Simulation summary

Compound  Space group  Case  experiment  Theory  Remark  Result
TiTaCu2  P-6m2  -  -  DFT (PBE)  -  density of states within about 0.2 eV of the Fermi level 1.040 states/eV per atom
Hf3Pt3Al2  P63/mcm  -  -  DFT (r2SCAN)  -  volume 18 Å³/atom
Cs2Sn3S6  C2/m  gap: HSE06, wavelength: 490, thickness: 500  -  r²SCAN with independent particles and HSE06's gap, at long wavelengths  -  long-wave refractive index by independent particles 2.60; long-wave birefringence by independent particles 0.402
Na2PdH6  Fm-3m  -  -  DFT (r2SCAN)  -  density 2.74 g/cm³; energy above competing phases 0 meV/atom; cohesive energy 2.50 eV/atom
Ba2LuNbO6  C2/m  -  -  hybrid DFT (HSE06)  -  calculated band gap 4.5 eV
MgMn2F6  R-3  -  -  r²SCAN+U  -  formation energy -3.2 eV/atom
Rh4Al3Ge  Im-3m  -  -  DFT (r2SCAN)  -  volume 13 Å³/atom
cubic lanthanum dihydride  -  -  resistivity 30 μΩ cm (295 K)  DFT (r2SCAN)  -  resistivity at 300 K 22 μΩ cm
CuPt-type PtAg  -  -  -  DFT (r2SCAN)  without LO-TO splitting  highest zone-center phonon 179 cm-1
Ba2HfTe2Se2  Pbam  -  -  r²SCAN+rVV10  -  static dielectric constant 22
Ir4Cd2B3  Imm2  -  -  r²SCAN+rVV10  -  density 14.56 g/cm³; energy above competing phases 21 meV/atom; cohesive energy 5.99 eV/atom; states at Fermi level 0.25 per eV per atom
PtGeSe  Pca21  -  density 10.52 g/cm³ (orthorhombic, X-ray density)  r²SCANh  -  calculated least direct gap 1.61 eV; density 10.44 g/cm³
Cs3KLi2Ga2F12  P-4m2  -  -  r²SCAN, of the electrons alone, at long wavelengths  -  refractive index 1.497; birefringence 0.002
PbSrZr2O6  P4/mmm  -  -  HSE06@PBE  -  calculated smallest direct gap 4.508 eV
NaY2InSe4  P2/c  -  -  r²SCAN+rVV10  -  density 4.88 g/cm³; cohesive energy 4.64 eV/atom
sodium yttrium fluoride  P4/nbm  -  -  DFT (r2SCAN)  -  magnetic moment 0.0 μB/atom
delafossite copper indium oxide  R-3m  pressure: 6 GPa  -  DFT (PBE)  -  lowest optical phonon at the zone centre (negative if imaginary) 120.4 cm⁻¹
Ra2TiO4  Cmcm  -  -  r²SCAN+rVV10  -  density 8.22 g/cm³; energy above competing phases 29 meV/atom; cohesive energy 6.03 eV/atom
Rb3ScCl6  Fm-3m  -  -  r²SCAN+rVV10  -  density 2.59 g/cm³; energy above competing phases 77 meV/atom; cohesive energy 3.84 eV/atom
TaC2  P6/mmm  using the TaB2 cell parameters  -  DFT (r2SCAN)  -  mean distance to the nearest neighbour 2.000 Å; mean distance from the C site to its 3 nearest neighbours 1.784 Å
BaUO2Br6  P1  -  -  DFT (r2SCAN)  -  density 4.39 g/cm³; energy above competing phases 8 meV/atom
TiAl3-type TaGa3  -  -  -  vdW-DF  doubtful  mean Fermi velocity 3.719 10⁵ m/s
CaPdIn2  Cmcm  -  -  DFT (r2SCAN)  -  density 6.87 g/cm³; energy above competing phases -52 meV/atom; cohesive energy 3.46 eV/atom; states at Fermi level 0.39 per eV per atom
aluminum nitride  -  +2% equibiaxial strain in (0001)  unstrained AlN (P63mc): volume 10.43 Å³/atom (diffraction)  DFT (PBE)  -  volume 11 Å³/atom
NaAs3  R-3m  -  -  DFT (PBEsol)  -  lowest optical phonon at the zone centre (negative if imaginary) -84.34 cm⁻¹
GaAlF6  R-3  -  -  r²SCAN+rVV10  -  calculated least direct gap 7.49 eV
PdBi2  Fm-3m  -  -  DFT (r2SCAN)  -  magnetic moment 0.0 μB/atom
TiNbWN3  Imm2  -  -  DFT (PBE)  -  volume 10 Å³/atom
PdTl4I2  I4/mmm  -  -  r²SCAN+rVV10  -  formation energy -0.4 eV/atom
NbRuCo2  P4/mmm  -  -  PET-OMat-S (machine-learned potential)  -  shear modulus (Hill average) 114.4 GPa; Young's modulus (Hill average) 293.3 GPa; elastic constant C11 324.1 GPa; elastic constant C12 202.1 GPa; elastic constant C13 160.2 GPa; elastic constant C33 327.2 GPa
PtCuAl  P3m1  -  -  EAM (force field)  doubtful: it relaxed to a cell whose proportions differ from the given one's by over 8%  shear modulus (Hill average) 45.95 GPa; Young's modulus (Hill average) 124.9 GPa; elastic constant C11 236.1 GPa; elastic constant C12 129.9 GPa; elastic constant C13 96.81 GPa; elastic constant C33 214.8 GPa
zinc telluride  P6422  -  ZnTe (F-43m): volume 28.22 Å³/atom (diffraction)  DFT (PBE)  -  volume 27 Å³/atom